| crystal | space group | case | method | volume [Å³ per atom] | measured |
|---|---|---|---|---|---|
| HfTi2Bi | P4/mmm, no. 123 | - | r²SCAN | 20.0 | - |
| Sn2Pb3STe4 | C2/m, no. 12 | - | r²SCAN | 32.1 | - |
| Rb2LaGaO4 | I-4 | - | r²SCAN | 19.9 | - |
| W2CGe | R3m, no. 160 | - | r²SCAN+SOC | 13.2 | - |
| YAP (yttrium monoaluminate) | - | - | PBE0 | 10.1 | YAlO3 (P63/mmc): volume = 12.34 Å³/atom (diffraction) |
| Ba4Ta2O9 | P6_3/m, no. 176 | - | optPBE-vdW | 18.1 | volume = 17.83 Å³/atom (diffraction) |
| Pb2BiNbO6 | P4/mmm | - | HSE | 15.1 | - |
| SrZrSb | P4/nmm, no. 129 | - | r²SCAN+rVV10 | 29.1 | - |
| CoTaNbO6 | P4_2nm, no. 102 | - | r²SCAN+U | 11.5 | - |
| LaOsAl4 | Pmma | +2.4% biaxial strain in the (010) plane | BEEF-vdW | 20.1 | - |
| YCo3Ga2 | P6/mmm, no. 191 | - | r²SCAN | 14.8 | volume = 15.18 Å³/atom (diffraction) |
| CaCd2ZnSe4 | R3m, no. 160 | - | LDA | 27.1 | - |
| Y6Mg5Al | Cmmm, no. 65 | - | r²SCAN | 26.9 | - |
| Ag5BiS5 | C2/m, no. 12 | - | r²SCAN | 20.8 | - |
| 9R perovskite barium metasilicate | - | - | r²SCAN | 11.8 | - |
| Pd3Cu2In2 | R-3m, no. 166 | (0001) in-plane biaxial strain of +0.5% | HSEsol | 15.6 | - |